{"formula": "CuBiO₃", "sg": "Pnma", "xc": "DFT-r2SCAN", "mean Bader charge (Bi) [e]": 1.95, "mean Bader charge (Cu) [e]": 1.24, "mean Bader charge (O) [e]": -1.06}
{"formula": "Ga₃InBa", "sg": "I4mm", "xc": "DFT-r2SCAN", "electrons per atom (filled shells, Ga 4s)": 1.2, "band centre from the Fermi level (filled shells, Ga 4s) [eV]": -6.22, "electrons per atom (filled shells, Ga 4p)": 2.2, "band centre from the Fermi level (filled shells, Ga 4p) [eV]": -3.11}
{"formula": "C14 HfAl2", "sg": "P63/mmc", "case": "holes", "xc": "r2SCAN with spin–orbit coupling", "remark": "The undoped crystal's own electrons and holes change the coefficient by 10 μV/K or more up to 10²¹ per cm³ at 300 K, up to 10²¹ at 600 K and up to 10²¹ at 900 K, and the second set's often at heavier doping and lower temperature too. Those values, of which some even have their sign reversed, hang on the overlap, and on giving electrons and holes the same relaxation time. HSE06 gives these bands no gap", "Seebeck coefficient at 600 K (doping 1e+18 per cm³) [μV/K]": -5, "Seebeck coefficient at 600 K (doping 1e+20 per cm³) [μV/K]": -1, "Seebeck coefficient at 600 K (doping 1e+21 per cm³) [μV/K]": 33}
{"formula": "MgGaSn4", "sg": "P21/c", "xc": "DFT-r2SCAN", "plasma frequency [eV]": 5.79, "rms Fermi velocity [×10⁵ m/s]": 8.82, "resistivity times mean free path [×10⁻¹⁶ Ω m²]": 13.8, "lowest plasma frequency [eV]": 4.76, "highest plasma frequency [eV]": 6.85, "resistivity times mean free path along best axis [×10⁻¹⁶ Ω m²]": 10.2}
{"formula": "Au₄PdBa₇", "sg": "Cm", "xc": "DFT-r2SCAN", "shear modulus [GPa]": 9.7, "Young's modulus [GPa]": 25.6, "Poisson ratio": 0.32, "density [g/cm³]": 6.45, "hydrostatic bulk modulus [GPa]": 23.1, "universal anisotropy index": 0.48}
{"formula": "amorphous Y2O3", "case": "interstitial Ag, mean over sites", "xc": "DFT-HSE06", "remark": "this method failed its lab check; a learned potential made the glass", "transition level above valence band (0/-1) [eV]": 3.49, "transition level below conduction band (0/-1) [eV]": 1.66, "transition level above valence band (+3/+1) [eV]": 1.07, "transition level below conduction band (+3/+1) [eV]": 4.09, "transition level above valence band (+1/-1) [eV]": 3.72, "transition level below conduction band (+1/-1) [eV]": 1.44}
{"formula": "Ti₄Cr₂O₁₁", "sg": "P1̄", "xc": "r2SCAN+U and HSE06", "highest polar longitudinal frequency [cm-1]": 827}
{"formula": "Ni₄MgAs₂", "sg": "P4₂/mnm", "xc": "PBEsol+DMFT at 600 K with a fixed double counting", "magnetic ions' share of the states at the poorer edge of the gap by DMFT, taken as 0 if there is no gap or a wide band sets it [%]": 0.00}
{"formula": "Cm AlGa3N4(010) [wurtzite (11-20)] on F-43m ZnS(100)", "xc": "r2SCAN+rVV10 with HSE06 band edges", "valence offset (film less substrate) [eV]": 0.13, "conduction offset (film less substrate) [eV]": 0.46}
{"formula": "R3m InSe(0001) on I-42d AgGaSe2(110)", "xc": "r2SCAN+rVV10", "work of separation [J/m²]": 0.19, "shortest distance across [Å]": 3.37, "interface dipole [eV]": 0.00}
{"formula": "FeYC", "sg": "P4₂/mmc", "xc": "r2SCAN with spin–orbit coupling", "orbital moments (spins along c, Fe) [μB]": 0.025, "orbital moments (spins along a, Fe) [μB]": 0.044}
{"formula": "In₄PdCa", "sg": "Cmcm", "xc": "DFT-r2SCAN", "plasma energy [eV]": 5.3, "root mean square Fermi speed [×10⁶ m/s]": 0.90, "coupling weighted logarithmic mean phonon energy [meV]": 9.2, "coupling weighted root mean square phonon energy [meV]": 12, "lambda times mean square phonon energy [meV²]": 49, "phonon energy below which half of lambda lies [meV]": 9.2}
{"formula": "BiPtZr₆", "sg": "Pm3̄", "xc": "DFT-r2SCAN", "nearest neighbours (Zr–Zr) [Å]": 2.66, "nearest neighbours (Zr–Pt) [Å]": 3.08, "nearest neighbours (Zr–Bi) [Å]": 3.13}
{"formula": "Np₂InF₈", "sg": "C2/m", "xc": "DFT-r2SCAN", "nearest neighbours (Np–F) [Å]": 2.32, "nearest neighbours (In–F) [Å]": 2.89}
{"formula": "Cr₂Zn₂O₇", "sg": "C2/c", "xc": "r2SCAN+U", "elastic constant (C11) [GPa]": 41.4, "elastic constant (C12) [GPa]": 39.4, "elastic constant (C13) [GPa]": 44.7, "elastic constant (C22) [GPa]": 155, "elastic constant (C23) [GPa]": 79.4, "elastic constant (C33) [GPa]": 150}
{"formula": "BiOCl (001)/La₂Sn₂O₇ (100) interface", "xc": "r2SCAN+rVV10", "work of separation [J/m²]": 0.47, "shortest distance across [Å]": 2.38, "interface dipole [eV]": 0.63}
{"formula": "melt-quenched amorphous Ge₃₂Te₃₃Se₃₅ (at.%)", "xc": "r2SCAN+rVV10", "remark": "a learned potential made the glass; this method failed its lab check; its conductivities tend to be low", "Allen-Feldman thermal conductivity (100 K) [W/(m K)]": 0.122, "Allen-Feldman thermal conductivity (150 K) [W/(m K)]": 0.128, "Allen-Feldman thermal conductivity (200 K) [W/(m K)]": 0.130, "Allen-Feldman thermal conductivity (250 K) [W/(m K)]": 0.132, "Allen-Feldman thermal conductivity (400 K) [W/(m K)]": 0.133, "Allen-Feldman thermal conductivity (500 K) [W/(m K)]": 0.133}
{"formula": "TlCdZnCl5", "sg": "C2/c", "xc": "r2SCAN+rVV10", "band centre from the valence band top (filled shells, Zn 3d) [eV]": -5.32, "electrons per atom (filled shells, Cl 3p)": 5.6, "band centre from the valence band top (filled shells, Cl 3p) [eV]": -1.82}
{"formula": "KHg2(SO3)Cl3", "sg": "Cmc21", "xc": "r2SCAN and r2SCAN+rVV10", "electronic permittivity": 3.28, "refractive index": 1.81, "birefringence": 0.103, "reflectance below the gap": 0.083, "electronic polarisability [Å³ per formula unit]": 21.7, "highest polar longitudinal frequency [cm-1]": 1221}
{"formula": "PbCa₂O₄", "sg": "Pbam", "xc": "DFT-r2SCAN", "hole mass (along b) [m_e]": 1.2, "hole mass (along a) [m_e]": 4.0, "hole mass (along c) [m_e]": 4.7}
{"formula": "MnLiRb₂Br₅", "sg": "Cmc2₁", "xc": "r2SCAN+U+rVV10 shifted to the HSE06 gap", "refractive index at long wavelengths": 1.74, "electronic permittivity": 3.03, "refractive index at 589 nm": 1.77, "birefringence at long wavelengths": 0.022, "birefringence at 589 nm": 0.024, "Abbe number": 34}
{"formula": "Na2NiAlO4", "sg": "P2/m", "xc": "r2SCAN+U", "mean spins with what they induce (Ni) [μB]": 1}
{"formula": "C20H10Cl2N2O2", "sg": "P-1", "measured": "volume = 10.15 Å³/atom (93 K, diffraction)", "xc": "r2SCAN+rVV10", "volume [Å³/atom]": 9.8}
{"formula": "Ca₃Sb₂Te₂S₄", "sg": "R3̄m", "xc": "r2SCAN+rVV10", "net moment [μB/atom]": 0.00}